DFT results

Within r2SCAN, aluminum tantalate (Cmmm) is found to have a cell volume per atom of 10.3 Å3/atom. When AlTaO4 (C2/m) is measured, the volume is 11.73 Å³/atom (diffraction).

Within r2SCAN+rVV10, NaGdBr4 (P-1) is found to have a cell volume per atom of 29.2 Å3/atom.